DFT results

orthorhombic K₂PtRuO₆ [Imma]; r²SCAN; formation energy per atom: -1.15 eV atom⁻¹
niobium, -1.5% equibiaxial strain in (001); optB86b-vdW; in-plane ρ_0 × λ (⊥ c): 3.742 10⁻¹⁶ Ω m²; product of resistivity and electron mean free path along the c direction: 3.861 10⁻¹⁶ Ω m²
trigonal CrPtTe₂(112̄0) [P3̄m1], 8.4 Å thick; HSEsol; largest local spin magnetic moment μ_spin: 3.849 μB
orthorhombic lead hafnate [Pnma]; PBE; D_calc: 10.12 g/cc; formation energy with respect to competing phases: 15 meV atom⁻¹; cohesive energy per atom: 6.25 eV atom⁻¹
TaReTe2 [P-6]; r2SCAN+rVV10; D_calc: 9.47 g/cc; cohesive energy per atom: 5.54 eV atom⁻¹; N(E_F): 0.544 per eV per atom
tetragonal Cd₄MnTe₅ [I4̄]; HSE06; calculated E_g: 1.93 eV; vs experiment: Cd0.8Mn0.2Te (alloy, F-43m): band gap 1.9 eV (0 K, band-edge photoluminescence)
orthorhombic CrTiO₄ [Cmmm]; r²SCAN; magnetic moment: 0.33 Bohr magnetons per atom
tetragonal RbCu₄PoS₂ [P4/mmm]; phonons alone in PBEsol, at 300 K; electron mean free path at 300 K: 9.6 nm
cubic Lu₃MgPd₄ [Im3̄m]; r²SCAN; flat-surface absorptance averaged over the solar spectrum: 28 %; plasmonic FOM (−Re ε/Im ε) at 633 nm: 2.14; 633 nm reflectivity: 78 %; luminous transmittance in daylight (10 nm film): 59 %; 633 nm reflectivity contrast between light polarizations: 0 points; imaginary part of the interband dielectric function averaged over 800–2500 nm: 29.2
cubic Dy₃InN [Pm3̄m]; r²SCAN (remark: 4f moments left out); magnetic moment: 0.00 Bohr magnetons per atom
orthorhombic TiNbCu₂ [Pmmm]; WC; calculated E_g: 0.00 eV
tetragonal KMn₂As₂ [I4/mmm]; r²SCAN; D_calc: 4.37 g/cc; cohesive energy per atom: 3.23 eV atom⁻¹; N(E_F): 0.32 per eV per atom